Compound; Symmetry; Case; Theory; Result; measured
zincblende BP; -; +2.4% biaxial strain in the (001) plane, other dimensions held; DFT (LDA); m_h* (harmonic average over directions) 0.270 m_0; -
monoclinic Li10 S17 Zr6; C2/m, #12; -; r²SCAN, of the electrons alone, at long wavelengths; "real part of the refractive index 2.686; birefringence Δn 0.503"; -
tetragonal Ge1 O10 V4; P42/mnm, #136; -; DFT (r2SCAN); magnetization M 0.00 μB/atom; -
rhombohedral Ge4 Rh1 Ru3; R3, #146; -; DFT (r2SCAN); magnetization M 0.12 μB/atom; -
tetragonal La1 Ni2 Si2; I4/mmm, #139; (001) slab, no spin; DFT (r2SCAN); surface energy per unit area 1.51 J m⁻²; -
CuAl2-type CuIn2; -; -; linear response in PBEsol; λ_ep 0.47; -
rhombohedral Bi1 Ga1 Te1 Zn1; R3m, #160; -; r²SCAN+rVV10; "D_calc 6.56 g cm⁻³; decomposition energy (negative if stable) 39 meV atom⁻¹; cohesive energy 2.67 eV atom⁻¹"; -
tetragonal Li1 Lu1 O2; I41/amd, #141; element: Li; harmonic phonons in HSE06 (as a correction to r²SCAN's); "lowest zone-center optical phonon frequency (HSE06, imaginary shown as negative) 105 cm-1; maximum HSE06 phonon frequency at Γ (no NAC) 532 cm-1; HSE06 frequency of the lowest cell-doubling zone-boundary mode (imaginary modes shown as negative) 39 cm-1; frequency of the most unstable phonon mode in HSE06 (negative, or 0 if all modes are stable) 0 cm-1; HSE06 maximum phonon frequency ω_max 697 cm-1; first moment of the normalized HSE06 phonon DOS 296 cm-1"; -
Cs2AgFeCl6 double perovskite; -; -; r²SCAN+U; D_calc 3.91 g cm⁻³; -
Nb2AlC MAX phase; -; -; DFT (r2SCAN); "phonon contribution to the basal-plane electrical resistivity at 300 K 11.81 uOhm cm; phonon-limited resistivity along the c axis at 300 K 60.02 uOhm cm; electron-phonon coupling constant λ 0.345; mean free path of electrons at 300 K 9.017 nm"; resistivity = 29.4 μΩ cm (ceramic), resistivity = 39 μΩ cm (295 K)
LiLu2NbO6; R3; -; hybrid DFT (HSE06); "calculated E_g^dir 5.80 eV; D_calc 7.16 g cm⁻³"; -
monoclinic Cu1 Pd1 Rb1 Se5; P21/m, #11; -; AMSET (r²SCAN's bands fitted to HSE06's, with spin-orbit coupling); "AMSET electron drift mobility at T = 300 K 11 cm²/Vs; AMSET-calculated power factor (PF) at 300 K, maximised over electron concentration 9.9 μW/(cm K²); Seebeck coefficient calculated with AMSET at 300 K and an electron concentration of 10¹⁹ cm⁻³ -356 μV/K; n-type electrical conductivity from AMSET at a carrier density of 10¹⁹ cm⁻³ and T = 300 K 30 S/cm; ZT at optimal n-type doping (T = 300 K, assumed κ_L) 0.25; second-best-axis μ_n at 300 K computed with AMSET 11 cm²/Vs"; -
tetragonal Al2 Ga1 In1 N4; I-4, #82; +2.4% uniaxial strain along [100]; r²SCAN+D3(BJ)-ATM; "lowest optical phonon frequency at Γ (imaginary shown as negative) 183.3 cm-1; one-third of the trace of the high-frequency dielectric tensor 5.200; mean long-wavelength refractive index 2.280"; -
AlIn3Sb4 at a strain of −0.6%; -; -; DFT (PBEsol); mixing enthalpy ΔH_mix relative to the binaries 4.7 meV atom⁻¹; -
TiMoC; I-4m2; -; PET-OMAD-S (machine-learned potential); "shear modulus (VRH average) 81.47 GPa; Hill Young's modulus E_H 212.5 GPa; second-order elastic constant C11 415.8 GPa; second-order elastic constant C12 127.0 GPa; second-order elastic constant C13 124.2 GPa; second-order elastic constant C33 181.4 GPa"; -
monoclinic Bi1 Cl6 K2; P21/c, #14; -; hybrid DFT (HSE06); calculated E_g^dir 1.66 eV; -